DFT results

| formula | symmetry | case | measured | theory | result |
|---|---|---|---|---|---|
| Mo3Ra4O10 | Immm | - | - | r2SCAN+U | maximum local spin magnetic moment μ_spin within a sphere 1.25 Bohr magnetons |
| ScPt9In2 | P4/mmm | - | - | r²SCAN | imaginary dielectric function ε_2 (interband only) at 0.5 eV 41; imaginary dielectric function ε_2 (interband only) at 0.75 eV 53; imaginary dielectric function ε_2 (interband only) at 1 eV 38; imaginary dielectric function ε_2 (interband only) at 1.25 eV 27; imaginary dielectric function ε_2 (interband only) at 1.5 eV 24; imaginary dielectric function ε_2 (interband only) at 2 eV 39 |
| Ir12FeMn3 | P4/mmm | - | - | r²SCAN | ⟨V_Bader⟩(Mn) 8.9 Å^3; ⟨V_Bader⟩(Fe) 9.0 Å^3; ⟨V_Bader⟩(Ir) 15.5 Å^3 |
| HfFeRuAl | F-43m | - | - | r²SCAN | ⟨V_Bader⟩(Hf) 12.6 Å^3; ⟨V_Bader⟩(Fe) 15.5 Å^3; ⟨V_Bader⟩(Ru) 22.9 Å^3; ⟨V_Bader⟩(Al) 7.9 Å^3 |
| TiLaAsO | P4/nmm | - | - | r²SCAN | PDOS(E_F) of lanthanum 5d orbitals per eV per atom of La 0.18; PDOS(E_F) of lanthanum 4f orbitals per eV per atom of La 0.051; PDOS(E_F) of titanium 3d orbitals per eV per atom of Ti 1.60; PDOS(E_F) of arsenic 4s orbitals per eV per atom of As 0.005; PDOS(E_F) of arsenic 4p orbitals per eV per atom of As 0.17; PDOS(E_F) of oxygen 2p orbitals per eV per atom of O 0.035 |
| Sn2Sr3O7 | Cmcm | conduction electrons | - | HSE06+SOC | S (300 K, doping 1e+18 cm⁻³) -377 μV K⁻¹; S (300 K, doping 1e+19 cm⁻³) -189 μV K⁻¹; S (300 K, doping 1e+20 cm⁻³) -58 μV K⁻¹ |
| CeNa6O5 | I4mm | calculated at 300 K | - | r²SCAN | cubic anharmonic force as a percentage of the harmonic force at classical thermal displacements 19; percentage contribution of four-phonon processes to the scattering of heat-carrying phonons 12; percentage of κ_lat carried by phonon coherences 24 |
| UGeI6 | C2/m | - | - | r2SCAN+rVV10 | d_NN(Ge–I) 2.98 Å; d_NN(U–I) 2.99 Å |
| ReTeS | F-43m | holes | - | HSE06+SOC | highest power factor normalised by the relaxation time at 300 K 4.9 ×10¹⁰ W/(m K² s); highest power factor normalised by the relaxation time at 600 K 13 ×10¹⁰ W/(m K² s); highest power factor normalised by the relaxation time at 900 K 24 ×10¹⁰ W/(m K² s) |
| Ta2MnCoIr2Zn2 | P-4m2 | - | - | r²SCAN | magnetization 0.17 T; spin polarization at the Fermi level -20 % |
| SnPdSm | Pnma | - | volume 22.48 Å³/atom (diffraction) | r²SCAN | atomic volume 22.9 Å³ per atom |
| LaCaN4 | C2 | - | - | GGA-PBEsol | lowest Γ-point phonon frequency excluding acoustic modes (imaginary reported as negative) 145.6 cm^-1; electron-phonon coupling parameter 0.437; mean free path l_e of conduction electrons at 300 K 5.787 nm |
| Zn4RhNi3 | Pmmm | - | - | r²SCAN | imaginary dielectric function ε_2 (interband only) at 0.5 eV 34; imaginary dielectric function ε_2 (interband only) at 0.75 eV 31; imaginary dielectric function ε_2 (interband only) at 1 eV 32; imaginary dielectric function ε_2 (interband only) at 1.25 eV 28; imaginary dielectric function ε_2 (interband only) at 1.5 eV 25; imaginary dielectric function ε_2 (interband only) at 2 eV 18 |
| ZrCu2TeSe2 | C2/m | - | - | r²SCAN | electron occupation of the 5p subshell per tellurium atom 4.4; occupied Te 5p band center relative to the valence band maximum -2.77 eV; electron occupation of the 4p subshell per selenium atom 4.7; occupied Se 4p band center relative to the valence band maximum -3.60 eV |
| PtCaGeSi2 | I4mm | - | - | r²SCAN | ⟨V_Bader⟩(Ca) 13.6 Å^3; ⟨V_Bader⟩(Pt) 26.8 Å^3; ⟨V_Bader⟩(Ge) 20.4 Å^3; ⟨V_Bader⟩(Si) 15.5 Å^3 |
| CaCu2AlS4 | I-42m | Ge substituting for Al, 1 in 4 | - | GGA-PBEsol | density of states within about 0.4 eV of the Fermi energy 0.312 states/eV per atom |